First-principles data

K2CaSn2S4 in C2/m by MGGAC => effective mass of electrons 0.49 mₑ
meyerhofferite (CaB3O3(OH)5·H2O), (010) facet, H (out of O2H) termination above H, 2 O (out of O2H) and H, from the bulk band edges by HSE06 => valence band maximum below the vacuum level 7.17 eV
δ-bismuth triborate, absolute temperature 300 K by r2SCAN => single-grain lattice thermal conductivity κl (a axis, 100 nm grain) 2.6 W/m-K, intragrain lattice thermal conductivity along b for a grain size of 100 nm 4.1 W/m-K, κL ∥ c (within one 100 nm grain) 5.6 W/m-K
Im-3m Na(111) deposited on Pm-3m YB6(111) by r2SCAN+rVV10 => work of separation 0.993 J/m2, shortest interatomic distance across the interface 2.67 Å, contact potential difference (CPD) -1.60 eV
Ag5Si in Amm2 by HSE06 => cell volume per atom 17.1 A^3/atom
Fm-3m VN(100) deposited on Fm-3m Co2FeAl(100) by r2SCAN+rVV10 => work of separation 4.92 J/m2, shortest interatomic distance across the interface 1.91 Å, contact potential difference (CPD) -0.353 eV
manganese molybdate (MnMoO4) in I-4 by r2SCAN+U+rVV10 => energy above the convex hull 168 meV/atom, density ρ 2.18 g/cm^3 [experiment: MnMoO4 (α, C2/m): density = 4.05 g/cm³ (297 K, pycnometry)]
ScCu3 in Fm-3m by HSE06 => electronic density of states near the Fermi level (within about 0.2 eV) 0.533 states/eV per atom, ⟨vF⟩ 6.345 10⁵ m/s
Bi14Mo5O36 in C2 by r2SCAN => 11 component of the elastic stiffness tensor in Voigt notation 131 GPa, 12 component of the elastic stiffness tensor in Voigt notation 37.7 GPa, 13 component of the elastic stiffness tensor in Voigt notation 55.9 GPa, 22 component of the elastic stiffness tensor in Voigt notation 120 GPa, 23 component of the elastic stiffness tensor in Voigt notation 53.5 GPa, 33 component of the elastic stiffness tensor in Voigt notation 116 GPa
MnMoSe4 in P-6m2 by r2SCAN+rVV10 => energy above the convex hull 75 meV/atom, energy of cohesion 4.02 eV atom⁻¹, density ρ 6.24 g/cm^3
SrAu3Bi3 in P6_3/m by r2SCAN+rVV10 => mean atoms-in-molecules (AIM) charge on Sr 1.46 e, mean atoms-in-molecules (AIM) charge on Au -0.75 e, mean atoms-in-molecules (AIM) charge on Bi 0.26 e
Bi4MgO8 in P-1 by r2SCAN shifted to the HSE06 gap => real part of the refractive index at 589 nm with the electric field 45° off the b axis 2.71, 589 nm refractive index for polarization 34° off the c-axis 2.93, refractive index at 589 nm in a direction 12° from the a axis 3.21
(0001)-oriented Sc3Ti2Ge3 surface in P6_3/mcm by PBEsol => surface energy γ 1.70 J/m2
(111)-oriented antiperovskite La3AlC surface, C termination above La3Al and, on the other side, La3Al termination above C by r2SCAN => mean surface energy γ 0.83 J/m2, directionally averaged mean tensile surface stress f 1.3 N/m
Cu2ZnI4 in P-42m by HSE06 => heat of formation -0.60 eV atom⁻¹
ordered Mg0.25Hg0.75Se in P-43m by r2SCAN => EPC constant λ at a p-type doping level of 0.1 holes/atom (r2SCAN) 0.33, Allen–Dynes log-average phonon frequency (0.1 holes/atom, r2SCAN) 5.2 meV, anisotropic Tc at a doping of 0.1 holes per atom (r2SCAN) 0.0 K, superconducting critical temperature Tc at a hole concentration of 0.1 per atom in r2SCAN 0.0 K
AgCuIn2S4 in I-4 by r2SCAN+D4 => cell volume per atom 22.6 A^3/atom
C12H12Br4CuN2 in P-1, under 2 GPa by rVV10 => cell volume per atom 11.2 A^3/atom [experiment: C12H12Br4CuN2 (P-1) at ambient pressure: volume = 12.62 Å³/atom (120 K, diffraction)]
CoFeO(BO3) warwickite in Pnma by r2SCAN+U => hole effective mass along b 3.9 mₑ, hole effective mass along the a axis 4.0 mₑ, hole effective mass along the c axis 17 mₑ
LaIn0.25Sc0.75O3 in Pnma, statistically disordered mixed crystal by r2SCAN => heat of formation -3.57 eV atom⁻¹
B20 ruthenium monosilicide by r2SCAN => energy above the convex hull 0.0 meV/atom, energy of cohesion 6.14 eV atom⁻¹, density ρ 8.24 g/cm^3 [experiment: density = 8.25 g/cm³ (FeSi type)]
(100)-oriented CuNiV4O12 surface in C2, 4 O termination above 2 V and O by r2SCAN+U => local magnetic moment of the topmost Cu atoms 0.67 Bohr magnetons, local magnetic moment of the topmost Ni atoms 1.69 Bohr magnetons
Ta2VC3 in C2/m by r2SCAN => G 220 GPa, elastic modulus (E) 528 GPa
LaAuSi3 in P2/m by r2SCAN => unscreened Drude plasma frequency ħω_p 2.74 eV, smallest principal Drude plasma energy ħω_p 1.80 eV, lowest bulk plasmon energy 14.73 eV, solar absorptance αs (opaque) 45 %, light transmittance τv of a 10 nm layer 21 %, hyperbolic window width 0.00 eV
HgPtO2 in R-3m by r2SCAN => distance between the nearest platinum and oxygen atoms 2.05 Å, distance between the nearest mercury and oxygen atoms 2.89 Å
Zr4RhAg in Cmmm by r2SCAN => Zr 4d projected DOS at the Fermi level (states/eV per Zr atom) 0.49, Rh 4d projected DOS at the Fermi level (states/eV per Rh atom) 0.36, Ag 4d projected DOS at the Fermi level (states/eV per Ag atom) 0.051
P6_3/mmc ScTe(10-11) deposited on F-43m BAs(110) by r2SCAN+rVV10 (remark: this method failed a lab check: work of separation) => work of separation 1.53 J/m2
Ca6Au5Sb in Immm by r2SCAN => wavelength of the dip in reflectivity 440 nm, dip reflectance 40 %
strontium zinc oxysulfide (SrZnOS) in Cmc2_1 by r2SCAN => F_vib including zero-point energy at 50 K 42 meV/atom, F_vib including zero-point energy at 100 K 39 meV/atom, F_vib including zero-point energy at 200 K 24 meV/atom, F_vib including zero-point energy at 298 K -1 meV/atom, F_vib including zero-point energy at 600 K -119 meV/atom, F_vib including zero-point energy at 1000 K -333 meV/atom
AlZn3GaSe6 in R3m, same cell size and shape as ScZn3GaSe6 by HSE06+D3(BJ) => calculated direct gap Eg,dir 0.324 eV
Ra4ZrRu3O12 in R-3m by r2SCAN => average Bader volume per Ra atom 24.9 Å^3, average Bader volume per Zr atom 10.0 Å^3, average Bader volume per Ru atom 10.5 Å^3, average Bader volume per O atom 12.6 Å^3
Ca2CrRuO6 in C2/m by r2SCAN + SOC => orbital moment μL of Cr for b-axis magnetisation -0.028 Bohr magnetons